Calculated properties

formula & symmetry & case & theory & remark & result & measured \\
\hline
orthorhombic arsenic monosulfide & Pbcn, orthorhombic & - & r2SCAN+rVV10 & - & bulk-to-shear modulus ratio 1.52; longitudinal wave speed c_L 3.38 km/s; v_t 2.00 km/s; Debye sound velocity v_D 2.21 km/s; characteristic Debye temperature Θ 234 K; minimum lattice thermal conductivity 0.52 W/(m K) & - \\
V4Mn2Fe3 & P-3m1 & - & DFT (r2SCAN) & - & λ_dip (reflectance) 540 nm; dip reflectivity R_dip 49 % & - \\
orthorhombic barium tungstate & Cmcm, orthorhombic & valence-band holes & r2SCAN + SOC & - & thermoelectric power at 600 K and a carrier density of 1e+18 cm⁻³ 850 uV/K; thermoelectric power at 600 K and a carrier density of 1e+19 cm⁻³ 651 uV/K; thermoelectric power at 600 K and a carrier density of 1e+20 cm⁻³ 453 uV/K; thermoelectric power at 600 K and a carrier density of 1e+21 cm⁻³ 259 uV/K & - \\
Pm-3m HfIr3(100) on P21/m Y2S3(10-1) & - & - & r2SCAN+rVV10 & this method failed a lab check: work of separation & ideal work of separation (W_sep) 2.23 J/m2 & - \\
Ge6Si3C & I-4m2 & - & PET-OMat-S (machine-learned potential) & without LO-TO splitting & highest phonon wavenumber at q = 0 (without LO–TO splitting) 488 cm-1 & - \\
monoclinic NiK2F2Br2 & C2/m, monoclinic & - & HISS & - & mean atomic volume 22.6 Å³ per atom & - \\
rhombohedral InBi3O6 & R-3, rhombohedral & - & r2SCAN+rVV10 & - & density 8.57 g/cc; ΔE vs. competing phases 67 meV atom⁻¹; cohesive energy 4.16 eV per atom & - \\
tetragonal Cs2TeCl4Br2(100) & I4/mmm, tetragonal & slab thickness = 7.5 Å & DFT (r2SCAN) & - & surface IP 6.59 eV & - \\
cubic AgRa2IO6 & Fm-3m, cubic & - & r2SCAN shifted to the HSE06 gap & - & direct absorption coefficient at 589 nm 0.47 per μm; ideal PCE at 0.5 μm absorber thickness (direct transitions only) 13.7 % & - \\
O0.4545Hf0.1818Si0.1818N0.1818 glass & - & holes trapped by the film itself & hybrid DFT (HSE06) & this method missed its lab check in oxides; a learned potential made the glass & site-to-site standard deviation of the vertical transition level (+1 → 0) relative to the valence band maximum 0.24 eV & - \\
orthorhombic CoNa2Se2 & Ibam, orthorhombic & - & DFT (r2SCAN) & - & largest phonon frequency in the Brillouin zone 256 cm-1; highest zone-center longitudinal optical phonon frequency 248 cm-1; mean vibrational frequency 138 cm-1; first-moment Debye temperature 265 K; largest frequency gap in the phonon band structure 0 cm-1; phonon zero-point energy E_ZP 25.7 meV atom⁻¹ & - \\
monoclinic PuCu2I8 & C2/m, monoclinic & - & r2SCAN+U+rVV10 & - & mean Bader effective charge Q_B of Cu 0.35 e; mean Bader effective charge Q_B of Pu 1.79 e; mean Bader effective charge Q_B of I -0.31 e & - \\
cubic Pd2ScSb & Fm-3m, cubic & - & DFT (r2SCAN) & - & real part of the dielectric function at 633 nm -7.9; imaginary dielectric function ε_2(633 nm) 22 & - \\
triclinic MnNaPO5 & P-1, triclinic & shear strain of +3% between the [001] and [010] directions & DFT-PBEsol & - & net magnetic moment μ 0.00 μ_B/atom & - \\
orthorhombic ZnYCsSe3 & Cmcm, orthorhombic & - & B3LYP & - & cell parameter a 4.244 Å; unit-cell parameter b 16.500 Å; c 11.186 Å & a = 4.141, b = 15.815, c = 10.928 Å (153 K, diffraction, on the paper's own axes) \\
monoclinic IrCuLa2O6 & C2/m, monoclinic & - & DFT (r2SCAN) & - & formation energy per atom -2.28 eV per atom & - \\